| Element | Ionization potential (eV) |
|---|---|
| Mn | 7.43 |
| F | 17.42 |